DFT results

In₂EuAs₂ [No. 194]
functional: r²SCAN+D3
net spin moment: 1.40 μB per atom
experimental value: saturation moment per atom = 1.38 μB (single crystal, in a saturating field, 2 K, magnetization isotherm)

TiBiTeO₆ [No. 163]
functional: r2SCAN meta-GGA
main component V_zz of the EFG tensor at Bi: -5.23 ×10²¹ V/m²
Bi quadrupolar asymmetry parameter η_Q: 0.00
modulus of the bismuth nuclear quadrupole coupling e²Qq/h: 53.3 MHz
maximum bismuth nuclear quadrupole resonance (NQR) frequency: 8.89 MHz
main component V_zz of the EFG tensor at Ti: 1.15 ×10²¹ V/m²
Ti quadrupolar asymmetry parameter η_Q: 0.00

CoIrTi₄ [No. 123]
functional: DFT (PBEsol)
a-axis lattice constant: 2.998 angstrom
c: 9.554 angstrom
volumetric mass density: 8.559 g cm⁻³
mean distance to the closest neighbouring atom: 2.611 angstrom
avg. distance from Ir to its 8 NNs: 2.654 angstrom

Au₂Pd₉Sb [No. 123]
functional: r2SCAN meta-GGA
avg. Bader charge (Pd): -0.04 e
avg. Bader charge (Au): -0.17 e
avg. Bader charge (Sb): 0.73 e

PdCaP₂O₇ [No. 74]
functional: r2SCAN meta-GGA
Frohlich constant for electrons: 8.11
Fröhlich α (holes): 4.72
average LO phonon energy: 44 meV

Mn₃Sr₂Sb₂O₂(1 1 8) surface [No. 139], top layer half a plane of Mn, then SrSb
functional: r2SCAN meta-GGA
WF: 3.04 eV

FrAcPo2 [R-3m]
functional: r²SCAN+SOC
spin-splitting energy ΔE (VB): 0.00 meV
α (VB spin splitting): 0.00 eV Å
spin splitting Δ_CB: 0.00 meV
conduction-band spin-splitting constant α: 0.00 eV Å

MnSi(BO3)2 [R-3]
functional: r²SCAN+U
conduction-band effective mass: 9.20 m_0

In₂Mg₅Sr [No. 71]
functional: r2SCAN meta-GGA
elastic stiffness constant C44: 11.0 GPa
elastic stiffness constant C55: 32.2 GPa
elastic stiffness constant C66: 29.2 GPa

InZn₄Ag₄ [No. 139]
functional: r2SCAN meta-GGA
number of electrons in occupied 5p states per In atom: 3.2
In 5p-band center vs. E_F (occupied states): -3.77 eV

C₂H₁₀As₂N₂O₄ [No. 15], H vacancy, 8f site at (0.15, 0.19, 0.95)
functional: r²SCAN+rVV10 with HSE06 band edges
ε(1+/0) − E_v: 1.07 eV
donor ionization energy (1+/0): 3.70 eV
acceptor ionization energy (0/1-): 1.18 eV
E_c − ε(0/1-): 3.59 eV

C5H10N10O2 [P-1], at 1 GPa
functional: r²SCAN+D3(BJ)-ATM
remark: doubtful
harmonic mean of the directional hole effective masses: 5.184 m_0

ordered PbSe₀.₅Te₀.₅ [No. 129], +0.8% equibiaxial strain in (001)
functional: HISS
remark: without LO-TO splitting
maximum zone-center phonon frequency (no LO-TO splitting): 129 cm-1

LaMg4Ir2 [P42/mnm], 193Ir Mössbauer spectrum
functional: r2SCAN meta-GGA
Ir isomer shift relative to Ir metal: 1.51 mm/s

8H-zinc sulphide, +1.6% equibiaxial strain in (112̄0)
functional: AM05
computed lowest direct band-gap energy E_dir: 1.965 eV
experimental value: unstrained ZnS (8H, P63mc): band gap = 3.83 eV

Tl-1212 Cu₂YSr₂TlO₇
functional: r2SCAN meta-GGA
distance to the convex hull: 0.0 meV/atom
cohesive energy (E_coh): 4.99 eV/atom
volumetric mass density: 6.82 g cm⁻³
ΔE_f with SOC: -2.098 eV/atom

tetragonal Zr₃GeO₈ (001)/orthorhombic Si₂N₂O (110)
functional: r²SCAN+rVV10
work of separation: 2.69 J m⁻²
shortest interfacial contact distance: 1.66 angstrom
interfacial dipole: -0.54 eV

Pr₄O₈AsBr [No. 84]
functional: r2SCAN meta-GGA
E_f: -3.09 eV/atom

Zn₄Pd₅Sc [No. 123]
functional: PET-OMAD-S (machine-learned potential)
E_f: -0.64 eV/atom

CdMgLi₂P₂ [No. 115]
functional: DFT (PBEsol)
E_f: -0.61 eV/atom

D8m W₅Si₃ (101)/orthorhombic SnWO₄ (010)
functional: r²SCAN+rVV10
shortest interfacial contact distance: 1.92 angstrom
interfacial dipole: 0.51 eV

GaHo₃S₆ [No. 36], T = 300 K
functional: r2SCAN meta-GGA
κ_lat: 3.3 W/(m·K)
lattice thermal conductivity κ_l in the absence of isotopic disorder: 3.3 W/(m·K)
lattice thermal conductivity at a crystallite size of 100 nm: 1.9 W/(m·K)
phonon thermal diffusivity: 1.9 mm²/s
isochoric heat capacity per unit volume: 1.69 MJ/(m³ K)
heat-capacity-weighted anharmonic linewidth (% of frequency): 1.6

SrNi4Zn8 [I4/mmm], Ni and Zn on each other's sites, charge: 0
functional: r2SCAN meta-GGA
site-exchange energy for two neighboring atoms: 0.36 eV

C₁₀H₆N₂O₄ [No. 2]
functional: r²SCAN+rVV10
shear modulus μ: 5.5 GPa
Young's modulus: 14.4 GPa
Poisson ratio: 0.32
volumetric mass density: 1.69 g cm⁻³
modulus of hydrostatic compression: 10.6 GPa
universal elastic anisotropy (A_U): 11

La2CuAu [Pmc21]
functional: r2SCAN meta-GGA
distance between the nearest copper and gold atoms: 2.84 angstrom
distance between the nearest lanthanum and copper atoms: 3.07 angstrom
distance between the nearest lanthanum and gold atoms: 3.09 angstrom

MgRbSbBr₆ [No. 149]
functional: HSE06 hybrid DFT
remark: doubtful
conduction-band effective mass: 0.99 m_0

Al₂CaSr₂As₄ [No. 12]
functional: r²SCAN+SOC
remark: The undoped crystal's own electrons and holes change the coefficient by 10 μV/K or more up to 10¹⁸ per cm³ at 600 K and up to 10¹⁹ at 900 K, and the second set's often at heavier doping and lower temperature too. Those values, of which some even have their sign reversed, hang on the gap, and on giving electrons and holes the same relaxation time. r2SCAN usually makes a gap too narrow. HSE06 gives these bands a gap of 0.78 eV
smallest eigenvalue of the σ/τ tensor at zero doping and 300 K: 1.7e-05 ×10¹⁸ per Ω m s
smallest eigenvalue of the σ/τ tensor at zero doping and 600 K: 0.0095 ×10¹⁸ per Ω m s
smallest eigenvalue of the σ/τ tensor at zero doping and 900 K: 0.095 ×10¹⁸ per Ω m s

PtK₂S₂ [No. 71]
functional: r2SCAN meta-GGA
V/N: 24.2 Å³ per atom
experimental value: volume = 23.82 Å³/atom (diffraction)

GaCo₈Y₃ [No. 160]
functional: r2SCAN meta-GGA
DOS at E_F: 0.92 per eV per atom

Nb₅Sr₂O₉ [No. 123]
functional: r2SCAN meta-GGA
dω/dP of the highest-frequency phonon: 8.0 cm-1/GPa
mode Grüneisen parameter γ(ω_max): 2.24
minimum Grüneisen coefficient of vibrational modes with wavenumbers of at least 50 cm-1: -0.87
bulk modulus: 196 GPa

InIr₄Se₈ [No. 119], Ru substituting for Ir, on 1 of 8 sublattice sites
functional: r²SCAN+SOC
N(E) within ~0.4 eV of E_F: 0.391 states/eV per atom

La4Ag3Au [Pm]
functional: r2SCAN meta-GGA
V/N: 28.4 Å³ per atom